compound & symmetry & system & theory & remark & top zone-centre optical mode [cm⁻¹] & experiment \\
\hline
hexagonal Ca3La3(BO3)5 & No. 186 & - & r2SCAN meta-GGA & without LO-TO splitting & 1341 & - \\
K3AlP2 & Ibam & - & PET-OMAD-S (machine-learned potential) & without LO-TO splitting & 367 & - \\
tetragonal Fe3GaAl2 & No. 123 & - & r2SCAN meta-GGA & doubtful: it relaxed to a cell whose proportions differ from the given one's by over 8%; without LO-TO splitting & 370 & - \\
tetragonal In4PAsN2 & No. 111 & - & DFT (PBEsol) & without LO-TO splitting & 441 & - \\
rhombohedral ordered IrPTe0.75S0.25 & No. 146 & +3% equibiaxial strain in (0001) & r2SCAN meta-GGA & without LO-TO splitting & 382 & - \\
hexagonal Sc4O2SbTe & No. 187 & - & DFT (PBEsol) & without LO-TO splitting & 377 & - \\
tetragonal ordered Mg0.2Hg0.8Se & No. 82 & - & r2SCAN meta-GGA & without LO-TO splitting & 271 & - \\
As2Te2Se & Immm & - & MACE-MPA-0 (machine-learned potential) & without LO-TO splitting & 175 & - \\
cubic SnI4 (tin tetraiodide) & No. 215 & - & rev-vdW-DF2 & without LO-TO splitting & 192 & - \\
rhombohedral Ca2PtSe & No. 166 & - & PET-MAD-S 1.6+D3(BJ) (machine-learned potential) & without LO-TO splitting & 253 & - \\
tetragonal Au2CuIn & No. 139 & - & DFT (PBEsol) & without LO-TO splitting & 163 & - \\
B2 caesium iodide & - & at 2 GPa & DFT (PBEsol) & without LO-TO splitting & 79 & CsI (Pm-3m) at ambient pressure: highest zone-centre phonon = 63.71 cm⁻¹ (measured phonon dispersion) \\